formula	space group	case	theory	remark	result	measured
Fe2VAl	Fm-3m	(100) surface, no spin	r2SCAN+rVV10	may be polar	surface formation energy 4.17 J/m²	-
YICl	C2/m	-	r2SCAN+rVV10	-	Y–Cl nearest-neighbor distance 2.77 Å; Y–I nearest-neighbor distance 3.10 Å	-
cubic K<sub>3</sub>Sb	-	-	r2SCAN+rVV10	-	B/G ratio 1.82; longitudinal elastic wave velocity (v<sub>l</sub>) 3.21 km/s; shear-wave speed c<sub>s</sub> 1.81 km/s; average acoustic velocity 2.01 km/s; Θ<sub>D</sub> 180 K; minimum phonon thermal conductivity 0.34 W m⁻¹ K⁻¹	-
Ca3Al2As4	C2/c	-	the RPA on formation and cohesion (on r2SCAN's orbitals)	-	RPA-calculated E<sub>form</sub> -1.09 eV/atom	-
VTe<sub>4</sub>	P4/mcc	-	HSE	-	calculated energy gap 0.24 eV	-
ScAg<sub>3</sub>As<sub>2</sub>O<sub>8</sub>	C2/m	pressurized to 2 GPa	SevenNet-0 (machine-learned potential)	-	average volume per atom 13.7 Å^3/atom	-
Zr2Pd2AlSb	I-42d	-	HSE06 + spin-orbit coupling	-	intrinsic σ/τ along the a axis at 600 K 0.0070 ×10¹⁸ per Ω m s; intrinsic σ/τ along the a axis at 900 K 0.17 ×10¹⁸ per Ω m s; undoped electrical conductivity over relaxation time along the c axis at 600 K 0.0051 ×10¹⁸ per Ω m s; undoped electrical conductivity over relaxation time along the c axis at 900 K 0.13 ×10¹⁸ per Ω m s	-
Cs4Mg2Cd2Sb3As	Fmm2	at 1.5 GPa	vdW-DF2	-	calculated energy gap 0.29 eV	-
(311)-oriented rock-salt MgSe surface	-	terminated by a half-occupied layer of Se, with Mg beneath	r²SCAN	-	surface formation energy 0.65 J/m²	-
AgAsSe<sub>3</sub>F<sub>6</sub>	C2/m	-	r2SCAN+rVV10	-	electron effective mass m* (in-plane) 1.7 mₑ; electron effective mass m<sub>n</sub>* (density of states) 2.2 mₑ; effective density of states for electrons at T = 300 K 7.9e+19 cm^-3; ΔE to next CB 0.11 eV; m<sub>h</sub>* 4.0 mₑ; hole mass m<sub>h</sub> along the layers 3.1 mₑ	-
CaFe<sub>2</sub>Al<sub>2</sub>C	P4/mmm	-	r²SCAN	-	formation enthalpy -0.06 eV/atom	-
BaV2O6	C2/m	electrons	HSE06 + spin-orbit coupling	The electrons are so heavy that they may hop rather than move in bands, which the calculation assumes	maximum PF/τ at 300 K 18 ×10¹⁰ W/(m K² s); maximum PF/τ at 600 K 22 ×10¹⁰ W/(m K² s); maximum PF/τ at 900 K 21 ×10¹⁰ W/(m K² s)	-
Rb2PtCl4	P4/mmm	-	r2SCAN+rVV10	-	energy above hull (E<sub>hull</sub>) 28 meV atom⁻¹; E<sub>coh</sub> 3.49 eV/atom; theoretical density 3.86 g/cm3; formation energy per atom including spin-orbit coupling -1.617 eV/atom	-
La4Ni3Sb8	P-4m2	-	r2SCAN+rVV10	-	absorptive part of the interband relative permittivity at 3 eV 10; absorptive part of the interband relative permittivity at 5 eV 9.1	-
tetradymite Bi<sub>2</sub>Te<sub>2</sub>S	-	temperature: 600, bands: hse06, doping: 20	Boltzmann transport in two models of scattering (r2SCAN's bands fitted to HSE06's, with spin-orbit coupling)	-	two-signed thermoelectric power at T = 600 K 0.0 μV K⁻¹	-
CaLaAu4Zn2	P4/mmm	-	r²SCAN	-	real dielectric function ε<sub>1</sub>(633 nm) -15; ε<sub>2</sub> at 633 nm 11	-
baryte-structured BaSO<sub>4</sub> (100)–Cu (001) interface	-	-	r2SCAN+rVV10	this method failed a lab check: a work of adhesion's change between two substrates	work of separation 0.52 J/m²; W<sub>ad</sub> (capped at 2γ_metal) 0.52 J/m²; contact angle θ 138 degrees	-
AgNO2	C2	-	r2SCAN+rVV10	-	mean Bader charge on silver atoms 0.71 e; mean Bader charge on nitrogen atoms 0.48 e; mean Bader charge on oxygen atoms -0.59 e	-
CaLa<sub>6</sub>Mg<sub>2</sub>	C2/m	-	r²SCAN	-	partial DOS of Ca 3d states at E<sub>F</sub> per eV and Ca atom 0.48; partial DOS of La 5d states at E<sub>F</sub> per eV and La atom 0.89; partial DOS of La 4f states at E<sub>F</sub> per eV and La atom 0.10	-
Cs<sub>2</sub>CaPuBr<sub>6</sub>	Fm-3m	-	r2SCAN+rVV10	-	calculated energy gap 0.44 eV	-
In<sub>2</sub>Al<sub>2</sub>As<sub>3</sub>P	Amm2	-	AFQMC	-	E<sub>coh</sub> 3.570 eV/atom	-
AgMo3O6(PO4)2	P21/m	-	r2SCAN+U	-	maximum phonon frequency 1204 cm-1; highest zone-center longitudinal optical phonon frequency 1204 cm-1; centroid of the phonon DOS 447 cm-1; Debye temperature Θ<sub>D</sub> based on the mean phonon frequency ⟨ω⟩ 857 K; largest phonon DOS gap 133 cm-1; zero-point vibrational energy (ZPVE) 83.0 meV atom⁻¹	-
SrTb<sub>2</sub>Se<sub>4</sub>	Pnma	-	r2SCAN+rVV10	-	stiffness matrix element C<sub>44</sub> 36.7 GPa; stiffness matrix element C<sub>55</sub> 21.3 GPa; stiffness matrix element C<sub>66</sub> 27.4 GPa	-
Sr<sub>2</sub>LaMg<sub>2</sub>In<sub>2</sub>	R-3m	-	r²SCAN	-	spontaneous magnetization 0.024 T; degree of spin polarisation at the Fermi energy -21 %	-
SrLaIr<sub>2</sub>Ga<sub>2</sub>	P-3m1	-	r²SCAN	-	Fermi-level density of states g(E<sub>F</sub>) in the presence of SOC 0.63 per eV per atom	-
Ba<sub>2</sub>FeS<sub>3</sub>	Pnma	300 K	r2SCAN+rVV10	-	median mean free path of heat carriers 34 nm; median group speed of heat-conducting phonon modes 2.2 km/s; thermal-conductivity-weighted median phonon lifetime 14 ps	-
CaSnO<sub>3</sub>	R-3	-	vdW-DF3-opt2	-	average volume per atom 13.5 Å^3/atom	volume = 13.29 Å³/atom (diffraction)
ZnNiP<sub>4</sub>O<sub>12</sub>	C2/c	-	r2SCAN+U	-	average vibrational frequency of the zinc atoms 166 cm-1; average vibrational frequency of the nickel atoms 224 cm-1; average vibrational frequency of the phosphorus atoms 644 cm-1; average vibrational frequency of the oxygen atoms 536 cm-1	-
RbAc(HF<sub>2</sub>)<sub>2</sub>F<sub>2</sub>	C2/c	-	r²SCAN	-	energy above hull (E<sub>hull</sub>) 37 meV atom⁻¹; E<sub>coh</sub> 4.53 eV/atom; theoretical density 5.16 g/cm3; formation energy per atom including spin-orbit coupling -3.110 eV/atom	-
BaGa<sub>2</sub>Sb	P4mm	-	HSE	-	density of states within about 0.2 eV of the Fermi energy 0.304 states/eV per atom; mean Fermi velocity ⟨v<sub>F</sub>⟩ 5.123 10⁵ m/s	-
Na<sub>2</sub>CoSe<sub>2</sub>	Ibam	-	r²SCAN	-	number of electrons in occupied 3d states per Co atom 7.5; Co 3d-band center vs. VBM (occupied states) -2.42 eV; number of electrons in occupied 4p states per Se atom 5.1; Se 4p-band center vs. VBM (occupied states) -2.54 eV	-
monolayer SrFI stacked on monolayer BiITe	-	-	r2SCAN+rVV10 with HSE06 band edges	-	conduction-band edge of the top layer above that of the bottom layer 2.82 eV	-